With a learned potential, harmonic, at constant volume, on a structure that the potential relaxed and DFT didn't, we obtain for Bi4AlB11S24 (P1) a harmonic heat capacity at 298 K by a learned potential of 760 J/(mol K).

With r2SCAN, harmonic, we obtain for antifluorite dilithium telluride (Li2Te) a r2SCAN ratio of the top to the bottom of the first phonon gap (1 if gapless) of 2.08, a vibrational zero-point energy at the r²SCAN level of 39.8 meV per atom, a phonon entropy at 298 K calculated with r2SCAN of 89.4 J/(mol K) and a lattice specific heat at 298 K in the harmonic approximation (r2SCAN) of 67.5 J/(mol K).

Calculations on fcc metallic rhodium (Rh) with PBEsol yield an average linear CTE at 300 K of 7.693 ppm/K, a Grüneisen parameter at 300 K of 2.293, a molar heat capacity at constant pressure and 300 K of 24.68 J/(mol K) and a S_298.15 of 30.68 J/(mol K). In the lab, it shows a linear thermal expansion coefficient of 8.3 10⁻⁶/K (273 to 373 K), a Grüneisen parameter of 2.3 (fcc, 293 K), a heat capacity of 25.5 J/(mol K) (293 K, listed as c_v) and a standard entropy of 31.5 J/(mol K) (298.15 K, evaluated compilation).

With PBEsol, we obtain for ZrMoC2 (P-6m2) a wavenumber of the lowest-lying optical phonon at the Brillouin zone centre (negative if imaginary) of 185.7 cm-1, an average linear CTE at 300 K of 5.061 ppm/K, a linear thermal expansion coefficient perpendicular to the c axis at 300 K of 5.189 ppm/K, a linear thermal expansion coefficient parallel to the c axis at 300 K of 4.805 ppm/K, a Grüneisen parameter at 300 K of 1.652 and a molar heat capacity at constant pressure and 300 K of 73.12 J/(mol K).

With PBE, we obtain for rock-salt RbBr (Fm-3m) an average linear CTE at 300 K of 44.06 ppm/K, a Grüneisen parameter at 300 K of 1.654, a molar heat capacity at constant pressure and 300 K of 52.72 J/(mol K) and a S_298.15 of 111.52 J/(mol K). When it is measured, the linear thermal expansion coefficient is 37.7 10⁻⁶/K (300 K), the Grüneisen parameter is 1.47 (300 K), the heat capacity is 52.8 J/(mol K) (fcc, 298 K) and the standard entropy is 110 J/(mol K) (298 K).

Calculations on half-Heusler InLiGe (No. 216) with PET-OMAD-S (machine-learned potential) yield a wavenumber of the lowest-lying optical phonon at the Brillouin zone centre (negative if imaginary) of 181.5 cm-1, an average linear CTE at 300 K of 20.10 ppm/K, a Grüneisen parameter at 300 K of 1.478, a molar heat capacity at constant pressure and 300 K of 71.88 J/(mol K) and a S_298.15 of 101.70 J/(mol K).

Calculations on corundum-type chromic oxide (Cr2O3) with PBEsol, harmonic yield an upper bound over lower bound of the lowest phononic bandgap from DFT-PBEsol (taken as 1 without a gap) of 1.1, a harmonic ZPVE at the GGA-PBEsol level of 75.5 meV per atom and a harmonic lattice entropy at 298 K from PBEsol phonons of 72.5 J/(mol K). As measured, it has a standard entropy of 81.15 J/(mol K) (corundum, 298 K).

Calculations on AlGa₃As₄ (No. 160) with PET-OMAD-S (machine-learned potential) yield a wavenumber of the lowest-lying optical phonon at the Brillouin zone centre (negative if imaginary) of 46.82 cm-1, an average linear CTE at 300 K of 5.991 ppm/K, a linear thermal expansion coefficient perpendicular to the c axis at 300 K of 5.912 ppm/K, a linear thermal expansion coefficient parallel to the c axis at 300 K of 6.150 ppm/K, a Grüneisen parameter at 300 K of 0.690 and a molar heat capacity at constant pressure and 300 K of 185.12 J/(mol K).